{"formula": "Sr3SbBO3", "sg": "P63/mmc", "case": "holes", "xc": "r2SCAN + spin-orbit coupling", "largest ratio of power factor to scattering time at 300 K [×10¹⁰ W/(m K² s)]": 14, "largest ratio of power factor to scattering time at 600 K [×10¹⁰ W/(m K² s)]": 28, "largest ratio of power factor to scattering time at 900 K [×10¹⁰ W/(m K² s)]": 35}
{"formula": "chalcostibite copper antimony disulfide", "sg": "#62", "case": "+2.4% [100] uniaxial strain", "xc": "DFT-r2SCAN", "E(ε) − E(0) [meV/atom]": 3.676, "stress along the uniaxial loading direction (positive for tension) [GPa]": 2.313}
{"formula": "ScNi3Al9 intermetallic", "sg": "#155", "xc": "DFT-r2SCAN", "interband contribution to ε2 at 0.5 eV": 27, "interband contribution to ε2 at 0.75 eV": 17, "interband contribution to ε2 at 1 eV": 19, "interband contribution to ε2 at 1.25 eV": 22, "interband contribution to ε2 at 1.5 eV": 24, "interband contribution to ε2 at 2 eV": 23}
{"formula": "YSc2MgIn4 intermetallic", "sg": "#166", "xc": "DFT-r2SCAN", "Vzz at the Y nucleus [×10²¹ V/m²]": -2.21, "asymmetry parameter of the electric field gradient at Y": 0.00, "Vzz at the Sc nucleus [×10²¹ V/m²]": 0.15, "asymmetry parameter of the electric field gradient at Sc": 0.00, "Sc quadrupolar coupling constant CQ (absolute value) [MHz]": 0.794, "highest NQR transition frequency for Sc [MHz]": 0.170}
{"formula": "HfVO3", "sg": "R-3", "case": "neutral V vacancy", "xc": "r2SCAN+U", "net magnetic moment of the vacancy supercell relative to the pristine supercell [μB]": 1}
{"formula": "Ca2Mn(PO4)2·2H2O", "sg": "#2", "xc": "r2SCAN+U and HSE06", "static relative permittivity": 8.1}
{"formula": "Sc2PdGa2 intermetallic", "sg": "#12", "xc": "DFT-r2SCAN", "σ_abs/V for a small spherical nanoparticle in water at λ = 400–700 nm [μm²/μm³]": 22, "σ_abs/V for a small spherical nanoparticle in water at λ = 700–1350 nm [μm²/μm³]": 5.8}
{"formula": "cadmium bismuth antimonide CdBiSb", "sg": "#1", "xc": "r2SCAN+rVV10", "remark": "metallic, and in good metals electrons carry most of the heat", "Pugh ratio (K/G)": 4.03, "vl [km s⁻¹]": 2.59, "transverse sound velocity [km s⁻¹]": 1.12, "average elastic wave velocity vm [km s⁻¹]": 1.26, "Debye temperature θD [K]": 122, "lower limit of lattice thermal conductivity [W m-1 K-1]": 0.28}
{"formula": "yttrium germanide Y4Ge7", "sg": "#4", "case": "tin-on-germanium substitution (site 2 of 7), substituted fraction x = 1/28", "xc": "DFT-r2SCAN", "remark": "doubtful: the cells may differ in a second way, such as a distortion that only some of them made, so their differences needn't come from the stated change", "mean distance between the dopant and its 3 nearest neighbours [Å]": 2.826, "per-atom volume change ΔV/V0 [%]": 1.003}
{"formula": "lanthanum tin oxide La3SnO6", "sg": "#148", "case": "(0001) slab, outermost layer half a plane of Sn, subsurface 3 O, from the bulk band edges", "xc": "DFT-r2SCAN", "E_vac − E_VBM [eV]": 3.98}
{"formula": "sodium calcium lanthanum nitride Na3CaLaN", "sg": "#156", "xc": "vdW-DF-cx", "mass density [g/cc]": 2.43, "E_hull (compound itself excluded from the hull) [meV/atom]": 66, "DOS at EF [per eV per atom]": 0.77}
{"formula": "potassium samarium erbium selenide K3Sm2ErSe6", "sg": "#12", "xc": "r2SCAN+rVV10", "remark": "4f levels left out", "calculated minimum direct band gap [eV]": 2.66}
{"formula": "rutile GeO2", "sg": "P42/mnm", "case": "interstitial Ge", "xc": "r2SCAN with HSE06 band edges", "remark": "further charges may be stable", "E(+4/+2) - E_VBM [eV]": 2.46, "E_CBM - E(+4/+2) [eV]": 1.28, "E(+2/+1) - E_VBM [eV]": 3.65, "E_CBM - E(+2/+1) [eV]": 0.09, "E(+1/0) - E_VBM [eV]": 3.71, "E_CBM - E(+1/0) [eV]": 0.02}
{"formula": "Th2S5", "sg": "Pbcn", "case": "N on S's site, site 8d at 0.1 0.4 0.15", "xc": "DFT-HSE06", "E(+3/+1) - E_VBM [eV]": 0.25, "E_CBM - E(+3/+1) [eV]": 2.49, "E(+1/0) - E_VBM [eV]": 0.26, "E_CBM - E(+1/0) [eV]": 2.47, "E(0/-1) - E_VBM [eV]": 0.74, "E_CBM - E(0/-1) [eV]": 2.00}
{"formula": "titanium tin selenide Ti2Sn3Se10", "sg": "#12", "case": "2D sheet, 1-layer slab", "xc": "rVV10", "cleaving energy [J m-2]": 0.39}
{"formula": "alpha-molybdenum trioxide", "xc": "DFT-HSE06", "calculated direct band gap [eV]": 4.173, "measured": "MoO3 (orthorhombic alpha-MoO3, Pnma): smallest direct gap 3.2 eV (nanostructure, diffuse reflectance spectroscopy)"}
{"formula": "SmHP4O12", "sg": "#2", "xc": "DFT-r2SCAN", "compression modulus [GPa]": 33}
{"formula": "Ag6GeO4(SO4)", "sg": "#141", "case": "n-type conduction", "xc": "HSE06 + spin-orbit coupling", "absolute Seebeck coefficient S(T = 900 K) at doping level N = 1e+18 cm⁻³ [uV/K]": -418, "absolute Seebeck coefficient S(T = 900 K) at doping level N = 1e+19 cm⁻³ [uV/K]": -371, "absolute Seebeck coefficient S(T = 900 K) at doping level N = 1e+20 cm⁻³ [uV/K]": -188}
{"formula": "Mg2V2O7", "sg": "C2/m", "xc": "DFT-r2SCAN", "calculated minimum direct band gap [eV]": 3.03}
{"formula": "lutetium zirconium tantalum oxide LuZrTaO6", "sg": "#102", "xc": "DFT-r2SCAN", "remark": "without LO-TO splitting", "highest-frequency Γ mode without LO–TO splitting [cm^-1]": 822}
{"formula": "bismuth indium sulfide Bi2In3S7", "sg": "#36", "xc": "r2SCAN+rVV10", "compression modulus [GPa]": 60}
{"formula": "Ag2CuSbTe4", "sg": "#121", "xc": "r2SCAN+rVV10", "Fermi-level density of states [per eV per atom]": 0.32}
{"formula": "LiRhPtGa intermetallic", "sg": "#216", "xc": "DFT-r2SCAN", "interband contribution to ε2 at 3 eV": 11, "interband contribution to ε2 at 5 eV": 6.0}
{"formula": "glassy La18.18Si18.18O63.64 (at.%)", "case": "vanadium-on-lanthanum substitution", "xc": "DFT-HSE06", "remark": "this method missed its lab check; a learned potential made the glass; often inside a band", "σ of the vertical level E − EV over sites, q = 0 → -1 [eV]": 0.36}
{"formula": "WCuAl", "sg": "Imma", "xc": "DFT-PBEsol", "E_form [eV atom⁻¹]": -0.10}
{"formula": "strontium indium tin chloride SrIn2SnCl6", "sg": "#146", "xc": "r2SCAN+rVV10", "me* in the ab plane [mₑ]": 4.9, "me*[001] [mₑ]": 0.72}
{"formula": "Rb2NaRhBr6", "sg": "P-3m1", "xc": "PET-MAD-S 1.6 (machine-learned potential)", "VRH shear modulus G [GPa]": 6.57, "aggregate Young's modulus Y (VRH) [GPa]": 16.44, "elastic tensor component C11 [GPa]": 25.34, "elastic tensor component C12 [GPa]": 7.48, "elastic tensor component C13 [GPa]": 2.89, "elastic tensor component C33 [GPa]": 22.88}
{"formula": "CaAu5Zn intermetallic", "sg": "#119", "xc": "DFT-r2SCAN", "interband contribution to ε2 at 0.5 eV": 71, "interband contribution to ε2 at 0.75 eV": 46, "interband contribution to ε2 at 1 eV": 37, "interband contribution to ε2 at 1.25 eV": 36, "interband contribution to ε2 at 1.5 eV": 28, "interband contribution to ε2 at 2 eV": 19}
{"formula": "Sn2GeTe3", "sg": "Immm", "xc": "r2SCAN+rVV10", "interband contribution to ε2 at 3 eV": 12, "interband contribution to ε2 at 5 eV": 1.9}
{"formula": "C16H20N4O4", "sg": "#2", "xc": "r2SCAN+rVV10 shifted to the HSE06 gap", "n (λ = 589 nm, E at 15° to b)": 1.61, "n(589 nm) at 49° from c": 1.73, "index of refraction at 35° to the a-axis for a wavelength of 589 nm": 1.88}
{"formula": "Co2TaGa intermetallic", "sg": "#194", "xc": "DFT-r2SCAN", "DOS(EF) (with SOC) [per eV per atom]": 0.28}
{"formula": "Hf2Ta2WRu intermetallic", "sg": "#25", "case": "2/2 superlattice", "xc": "OFR2", "DOS within ~0.4 eV of EF [states/eV per atom]": 0.933}